Computed values

Formula	Space group	System	Method	Result	measured
rhombohedral Na3CuTi3S8	R-3m, No. 166	-	r2SCAN meta-GGA	E_above_hull 69 meV atom⁻¹; crystal binding energy relative to isolated atoms 4.32 eV/atom; DOS(E_F) 0.39 per eV per atom; bare Sommerfeld coefficient 13.7 mJ/(mol K²); density ρ 3.08 g/cm^3	-
pyrochlore lanthanum hafnate (La2Hf2O7)	-	element: La	r²SCAN, harmonic, at constant volume	harmonic heat capacity C_V at 298 K (r2SCAN) 222 J/(mol K)	heat capacity 229.4 J/(mol K) (298.15 K, adiabatic calorimetry)